Calculated properties

Compound  Symmetry  expt.  Functional  Atomic volume [Å³/atom]
GaMgSc  P4/nmm  -  r2SCAN meta-GGA  20.3
ZrAg2Br6  P-31m  -  r²SCAN+rVV10  27.7
Be7Ni2Hf3  R-3m  -  r2SCAN meta-GGA  11.8
Fe2SrO4  P21/m  Fe2SrO4 (P21/c): volume 14.32 Å³/atom (diffraction)  r²SCAN+U  13.1